First-principles data

When KCu₆As₃ (space group Cm) is calculated with PBEsol, quasi-harmonic to first order, at constant pressure, the heat capacity at constant pressure at 300 K by PBEsol is 246 J/(mol K).

When K₂AcClF₄ (space group P4/mmm) is calculated with PBEsol, quasi-harmonic to first order, at constant pressure, the heat capacity at constant pressure at 300 K by PBEsol is 196.8 J/(mol K).

We ran PBEsol, quasi-harmonic to first order, at constant pressure on PaZrTc₂ (space group Fm3̄m) and found that its heat capacity at constant pressure at 300 K by PBEsol is 100.0 J/(mol K).

We ran PBEsol, quasi-harmonic to first order, at constant pressure on CaMg₉O₁₀ (space group Pmmm) and found that its heat capacity at constant pressure at 300 K by PBEsol is 394 J/(mol K).

We ran PBEsol, quasi-harmonic to first order, at constant pressure on AlB2-type thorium disilicide (ThSi2) and found that its heat capacity at constant pressure at 300 K by PBEsol is 69.9 J/(mol K).

We ran PBEsol, quasi-harmonic to first order, at constant pressure on PdCu3N (space group Pm-3m) and found that its heat capacity at constant pressure at 300 K by PBEsol is 110.5 J/(mol K).

We ran PBEsol, quasi-harmonic to first order, at constant pressure, with the electrons' part, if any on Mg3V6C2N6 (space group P-31m) and found that its heat capacity at constant pressure at 300 K by PBEsol is 311 J/(mol K).

We ran PBEsol, quasi-harmonic to first order, at constant pressure on Na2TmTl5 (space group P4/mmm) and found that its heat capacity at constant pressure at 300 K by PBEsol is 209.6 J/(mol K).

We ran PBEsol, quasi-harmonic to first order, at constant pressure on CaIrSi₃ (space group I4mm) and found that its heat capacity at constant pressure at 300 K by PBEsol is 114.5 J/(mol K).

When ZnZrN₂ (space group P6₃/mmc) is calculated with PBEsol, quasi-harmonic to first order, at constant pressure, the heat capacity at constant pressure at 300 K by PBEsol is 78.0 J/(mol K).

When SrPt₂Cd₄ (space group P4₂/mnm) is calculated with PBEsol, quasi-harmonic to first order, at constant pressure, with the electrons' part, if any, the heat capacity at constant pressure at 300 K by PBEsol is 176.4 J/(mol K).

When LiNi₂Ga₃ (space group P3̄m1) is calculated with PBEsol, quasi-harmonic to first order, at constant pressure, with the electrons' part, if any, the heat capacity at constant pressure at 300 K by PBEsol is 142.8 J/(mol K).

When CsPaSe3 (space group Pm-3m) is calculated with PBEsol, quasi-harmonic to first order, at constant pressure, the heat capacity at constant pressure at 300 K by PBEsol is 122.0 J/(mol K).

We ran PBEsol, quasi-harmonic to first order, at constant pressure on tetraberyllium boride (Be4B) (space group P4/nmm) and found that its heat capacity at constant pressure at 300 K by PBEsol is 78.0 J/(mol K).

When L12 HfAl3 (space group Pm-3m) is calculated with PBEsol, quasi-harmonic to first order, at constant pressure, the heat capacity at constant pressure at 300 K by PBEsol is 92.8 J/(mol K).

We ran PBEsol, quasi-harmonic to first order, at constant pressure, with the electrons' part, if any on K2PdC2 (space group P-3m1) and found that its heat capacity at constant pressure at 300 K by PBEsol is 107.0 J/(mol K).

When thorium tetraboride (ThB4) (space group P4/mbm) is calculated with PBEsol, quasi-harmonic to first order, at constant pressure, with the electrons' part, if any, the heat capacity at constant pressure at 300 K by PBEsol is 77.0 J/(mol K).

When titanium monoboride (TiB) (space group Cmcm) is calculated with PBEsol, quasi-harmonic to first order, at constant pressure, the heat capacity at constant pressure at 300 K by PBEsol is 36.2 J/(mol K).

We ran PBEsol, quasi-harmonic to first order, at constant pressure on Zr₃NiO (space group Cmcm) and found that its heat capacity at constant pressure at 300 K by PBEsol is 117.0 J/(mol K).

We ran PBEsol, quasi-harmonic to first order, at constant pressure, with the electrons' part, if any on Y₂AlGe₂ (space group P4/mbm) and found that its heat capacity at constant pressure at 300 K by PBEsol is 122.5 J/(mol K).

When orthorhombic perovskite YGaO₃ is calculated with PBEsol, quasi-harmonic to first order, at constant pressure, the heat capacity at constant pressure at 300 K by PBEsol is 100.5 J/(mol K).

When HoCu₂In (space group Fm3̄m) is calculated with PBEsol, quasi-harmonic to first order, at constant pressure, with the electrons' part, if any, the heat capacity at constant pressure at 300 K by PBEsol is 100.8 J/(mol K).

We ran PBEsol, quasi-harmonic to first order, at constant pressure, with the electrons' part, if any on SrErMg₂ (space group P4/mmm) and found that its heat capacity at constant pressure at 300 K by PBEsol is 101.2 J/(mol K).

Experimentally, ZrH2 (I4/mmm) has a heat capacity of 31 J/(mol K) (single crystal, 298 K). When epsilon-zirconium dihydride (ZrH2) is calculated with PBEsol, quasi-harmonic to first order, at constant pressure, the heat capacity at constant pressure at 300 K by PBEsol is 30.6 J/(mol K).

When Li₂CaIn (space group Fm3̄m) is calculated with PBEsol, quasi-harmonic to first order, at constant pressure, with the electrons' part, if any, the heat capacity at constant pressure at 300 K by PBEsol is 96.8 J/(mol K).

We ran PBEsol, quasi-harmonic to first order, at constant pressure, with the electrons' part, if any on Mo₂P₃ (space group P6̄m2) and found that its heat capacity at constant pressure at 300 K by PBEsol is 104.5 J/(mol K).

We ran PBEsol, quasi-harmonic to first order, at constant pressure, with the electrons' part, if any on Mg₂Rh (space group I4/mmm) and found that its heat capacity at constant pressure at 300 K by PBEsol is 69.6 J/(mol K).

When Ni₂Ga₃ (space group P3̄m1) is calculated with PBEsol, quasi-harmonic to first order, at constant pressure, with the electrons' part, if any, the heat capacity at constant pressure at 300 K by PBEsol is 120.5 J/(mol K).

When CsCl-type TmMg is calculated with PBEsol, quasi-harmonic to first order, at constant pressure, with the electrons' part, if any, the heat capacity at constant pressure at 300 K by PBEsol is 50.0 J/(mol K).

When ScZr5 (space group P-62m) is calculated with PBEsol, quasi-harmonic to first order, at constant pressure, with the electrons' part, if any, the heat capacity at constant pressure at 300 K by PBEsol is 148.2 J/(mol K).

We ran PBEsol, quasi-harmonic to first order, at constant pressure, with the electrons' part, if any on HoAg₂Al (space group Fm3̄m) and found that its heat capacity at constant pressure at 300 K by PBEsol is 101.2 J/(mol K).

In the lab, LaP (Fm-3m) shows a heat capacity of 44.36 J/(mol K) (single crystal, 300 K, relaxation calorimetry). We ran PBEsol, quasi-harmonic to first order, at constant pressure, with the electrons' part, if any on rock-salt lanthanum phosphide (LaP) (space group Fm3̄m) and found that its heat capacity at constant pressure at 300 K by PBEsol is 47.8 J/(mol K).